Computed values

In3AlSb4 (space group P-43m) by r2SCAN+rVV10 (remark: without LO-TO splitting) => highest optical phonon frequency at Γ 296 cm^-1
NbW4MoC6 (space group P-6m2) by PET-OMat-S (machine-learned potential) (remark: without LO-TO splitting) => highest optical phonon frequency at Γ 741 cm^-1
TiRhAs (space group F-43m) by DFT (LDA) (remark: without LO-TO splitting) => highest optical phonon frequency at Γ 265 cm^-1
NpP (space group P-6m2) by SevenNet-0 (machine-learned potential) (remark: without LO-TO splitting) => highest optical phonon frequency at Γ 208 cm^-1
Cu2CdSiS2Te2 (space group C2), uniaxial [001] strain of +1% by DFT-r2SCAN (remark: without LO-TO splitting) => highest optical phonon frequency at Γ 462 cm^-1
ScHfRuCo (space group P4mm) by DFT-PBEsol (remark: without LO-TO splitting) => highest optical phonon frequency at Γ 284 cm^-1
BaAuO2 (space group C2/m) by PET-OMAD-S (machine-learned potential) (remark: without LO-TO splitting) => highest optical phonon frequency at Γ 574 cm^-1
Bi2ZnO4 (space group P42/mbc) by DFT-r2SCAN (remark: has imaginary modes; without LO-TO splitting) => highest optical phonon frequency at Γ 698 cm^-1
Sr2IrNbO6 (space group C2/m) by DFT-r2SCAN (remark: without LO-TO splitting) => highest optical phonon frequency at Γ 812 cm^-1
Sr2WN3 (space group P-1) by DFT-r2SCAN (remark: without LO-TO splitting) => highest optical phonon frequency at Γ 901 cm^-1
HfTiN2S (space group I4mm), +1% biaxial strain in the (001) plane by DFT-r2SCAN (remark: without LO-TO splitting) => highest optical phonon frequency at Γ 660 cm^-1
HfZrCoNi (space group Amm2), under biaxial strain of -1% in the (001) plane by PET-OMat-S (machine-learned potential) (remark: without LO-TO splitting) => highest optical phonon frequency at Γ 215 cm^-1
Mg3BN3 (space group P63/mmc), at 4 GPa by DFT-PBEsol (remark: without LO-TO splitting) => highest optical phonon frequency at Γ 1838 cm^-1
Ba2InPaO6 (space group Fm-3m) by DFT-r2SCAN (remark: has imaginary modes; without LO-TO splitting) => highest optical phonon frequency at Γ 768 cm^-1
Ga5In3N8 (space group P3m1) by GFN1-xTB (tight binding) (remark: without LO-TO splitting) => highest optical phonon frequency at Γ 505 cm^-1
4H-SnS2 by DFT (LDA) (remark: without LO-TO splitting) => highest optical phonon frequency at Γ 354 cm^-1 [experimental value: SnS2 (P-3m1): highest zone-centre phonon = 339 cm⁻¹ (single crystal, room-temperature far-infrared reflectivity)]
CsRbZn2Bi2 (space group P4mm) by PET-MAD-S 1.6 (machine-learned potential) (remark: without LO-TO splitting) => highest optical phonon frequency at Γ 151 cm^-1
SrPdO3 (space group Cmcm) by DFT-r2SCAN (remark: without LO-TO splitting) => highest optical phonon frequency at Γ 591 cm^-1
Mg4ZnCd3Al4 (space group P-43m) by DFT-HSE06 (remark: without LO-TO splitting) => highest optical phonon frequency at Γ 249 cm^-1
Sr2HfZrO6 (space group Pm) by SevenNet-0 (machine-learned potential) (remark: without LO-TO splitting) => highest optical phonon frequency at Γ 748 cm^-1
Gd4PtHg2Ga (space group Pmmm), -2.25% uniaxial strain along [010] by SevenNet-l3i5 (machine-learned potential) (remark: without LO-TO splitting) => highest optical phonon frequency at Γ 131 cm^-1
anatase HfO2 (space group I41/amd) by DFT-r2SCAN (remark: without LO-TO splitting) => highest optical phonon frequency at Γ 666 cm^-1 [experimental value: HfO2 (monoclinic, P21/c): highest zone-centre phonon = 774 cm⁻¹ (highest Raman-active mode, Raman spectroscopy)]
KAlSe2 (space group I4/mcm) by PET-OMAD-S (machine-learned potential) (remark: without LO-TO splitting) => highest optical phonon frequency at Γ 394 cm^-1
Hf2MoAu (space group P4/mmm) by HSE12s (remark: without LO-TO splitting) => highest optical phonon frequency at Γ 209 cm^-1